Calculations on Ta₃Sb (#223) with DFT (PBEsol) yield a lowest zone-center optical phonon frequency (negative if imaginary) of 88.29 1/cm, an average linear thermal expansion coefficient at 300 K of 6.965 10⁻⁶/K, a Grüneisen parameter at 300 K of 1.906, a heat capacity at 300 K under constant pressure of 98.04 J/(mol K) and a S at 298.15 K of 146.12 J/(mol K).

With DFT (PBEsol), we obtain for PbSb2O6 (P-31m) a lowest zone-center optical phonon frequency (negative if imaginary) of 75.96 1/cm, an average linear thermal expansion coefficient at 300 K of 6.675 10⁻⁶/K, a Grüneisen parameter at 300 K of 0.844, a heat capacity at 300 K under constant pressure of 172.26 J/(mol K) and a S at 298.15 K of 198.45 J/(mol K).

Calculations on LiIO₃ (#173) with PET-OMAD-S (machine-learned potential) yield a lowest zone-center optical phonon frequency (negative if imaginary) of 135.8 1/cm, an average linear thermal expansion coefficient at 300 K of 25.29 10⁻⁶/K, a basal-plane linear expansion coefficient α⊥ at 300 K of 22.02 10⁻⁶/K, a CTE ∥ c at 300 K of 31.83 10⁻⁶/K, a Grüneisen parameter at 300 K of 1.077 and a heat capacity at 300 K under constant pressure of 101.50 J/(mol K). Experiment gives it a linear thermal expansion coefficient of 28 10⁻⁶/K (in the basal plane, 298 K), a linear thermal expansion coefficient of 28 10⁻⁶/K (in the basal plane), a linear thermal expansion coefficient of 48 10⁻⁶/K (single crystal, along c) and a heat capacity of 106 J/(mol K) (hexagonal).

Calculations on laurite (RuS₂) with DFT (PBEsol) yield a lowest zone-center optical phonon frequency (negative if imaginary) of 178.7 1/cm, an average linear thermal expansion coefficient at 300 K of 5.949 10⁻⁶/K, a Grüneisen parameter at 300 K of 1.495, a heat capacity at 300 K under constant pressure of 62.19 J/(mol K) and a S at 298.15 K of 55.77 J/(mol K). Measurements on it find a heat capacity of 60.81 J/(mol K) (powder, 298.15 K, adiabatic calorimetry) and a standard entropy of 56.04 J/(mol K) (powder, 298.15 K, adiabatic calorimetry).

With DFT (PBEsol), we obtain for CSi₃ (#156) a lowest zone-center optical phonon frequency (negative if imaginary) of 131.3 1/cm, an average linear thermal expansion coefficient at 300 K of -0.957 10⁻⁶/K, a basal-plane linear expansion coefficient α⊥ at 300 K of -5.956 10⁻⁶/K, a CTE ∥ c at 300 K of 9.039 10⁻⁶/K, a Grüneisen parameter at 300 K of -0.135 and a heat capacity at 300 K under constant pressure of 73.48 J/(mol K).

With DFT (PBEsol), we obtain for hcp Ru (P63/mmc) (at 9 GPa) a lowest zone-center optical phonon frequency (negative if imaginary) of 203.3 1/cm, an average linear thermal expansion coefficient at 300 K of 5.064 10⁻⁶/K, a basal-plane linear expansion coefficient α⊥ at 300 K of 4.541 10⁻⁶/K, a CTE ∥ c at 300 K of 6.110 10⁻⁶/K, a Grüneisen parameter at 300 K of 2.009 and a heat capacity at 300 K under constant pressure of 23.51 J/(mol K). Experimentally, Ru (P63/mmc) at ambient pressure has a linear thermal expansion coefficient of 6.4 10⁻⁶/K (298 K). Experimentally, Ru (hcp, P63/mmc) at ambient pressure has a linear thermal expansion coefficient of 6.7 10⁻⁶/K (in the basal plane, 300 K) and a heat capacity of 24.2 J/(mol K) (293 K). Experimentally, Ru (hexagonal, P63/mmc) at ambient pressure has a linear thermal expansion coefficient of 8.8 10⁻⁶/K (along c, 323 K).

Calculations on zircon-type LuPO₄ with PET-OMAD-S (machine-learned potential) yield a lowest zone-center optical phonon frequency (negative if imaginary) of 95.53 1/cm, an average linear thermal expansion coefficient at 300 K of -1.236 10⁻⁶/K, a basal-plane linear expansion coefficient α⊥ at 300 K of -0.477 10⁻⁶/K, a CTE ∥ c at 300 K of -2.756 10⁻⁶/K, a Grüneisen parameter at 300 K of -0.163 and a heat capacity at 300 K under constant pressure of 103.98 J/(mol K). As measured, it has a linear thermal expansion coefficient of 6.2 10⁻⁶/K (zircon, 293 to 1273 K, dilatometer), a linear thermal expansion coefficient of 6 10⁻⁶/K (in the basal plane, 298 to 1273 K, high-temperature powder XRD), a linear thermal expansion coefficient of 7.2 10⁻⁶/K (along c, 298 to 1273 K, high-temperature powder XRD) and a heat capacity of 99.72 J/(mol K) (298.15 K, fit to adiabatic and drop calorimetry).

With DFT (PBEsol), we obtain for InAgSe₂ (#166) a lowest zone-center optical phonon frequency (negative if imaginary) of 50.01 1/cm, an average linear thermal expansion coefficient at 300 K of 18.86 10⁻⁶/K, a Grüneisen parameter at 300 K of 2.235, a heat capacity at 300 K under constant pressure of 102.12 J/(mol K) and a S at 298.15 K of 177.52 J/(mol K). Experimentally, InAgSe2 (I-42d) has a linear thermal expansion coefficient of 1.9 10⁻⁶/K (300 K).

With DFT (PBEsol), we obtain for rutile MgF₂ (#136) a lowest zone-center optical phonon frequency (negative if imaginary) of 83.37 1/cm, an average linear thermal expansion coefficient at 300 K of 9.696 10⁻⁶/K, a basal-plane linear expansion coefficient α⊥ at 300 K of 7.859 10⁻⁶/K, a CTE ∥ c at 300 K of 13.37 10⁻⁶/K, a Grüneisen parameter at 300 K of 0.952 and a heat capacity at 300 K under constant pressure of 61.26 J/(mol K). In experiments on it, the linear thermal expansion coefficient is 10.4 10⁻⁶/K (listed for 500 C comparison), the linear thermal expansion coefficient is 8.9 10⁻⁶/K (in the basal plane, 300 K), the linear thermal expansion coefficient is 14 10⁻⁶/K (tetragonal, along c), the Grüneisen parameter is 1.22 and the heat capacity is 60 J/(mol K) (polycrystal, 298 K).

Calculations on α′-InAg₃ with PET-OMAD-S (machine-learned potential) yield a lowest zone-center optical phonon frequency (negative if imaginary) of 89.86 1/cm, an average linear thermal expansion coefficient at 300 K of 15.85 10⁻⁶/K, a Grüneisen parameter at 300 K of 1.954, a heat capacity at 300 K under constant pressure of 100.48 J/(mol K) and a S at 298.15 K of 182.20 J/(mol K). Measurements on InAg3 (alloy, P63/mmc) find a linear thermal expansion coefficient of 18.63 10⁻⁶/K (343 to 523 K, thermomechanical analysis).

Calculations on half-Heusler RuNbSb with PET-OMAD-S (machine-learned potential) yield a lowest zone-center optical phonon frequency (negative if imaginary) of 182.7 1/cm, an average linear thermal expansion coefficient at 300 K of 6.823 10⁻⁶/K, a Grüneisen parameter at 300 K of 1.676, a heat capacity at 300 K under constant pressure of 71.04 J/(mol K) and a S at 298.15 K of 95.28 J/(mol K).

With PET-OMAD-S (machine-learned potential), we obtain for D022 Al₃V (#139) a lowest zone-center optical phonon frequency (negative if imaginary) of 227.5 1/cm, an average linear thermal expansion coefficient at 300 K of 13.13 10⁻⁶/K, a basal-plane linear expansion coefficient α⊥ at 300 K of 13.40 10⁻⁶/K, a CTE ∥ c at 300 K of 12.61 10⁻⁶/K, a Grüneisen parameter at 300 K of 1.815 and a heat capacity at 300 K under constant pressure of 88.32 J/(mol K).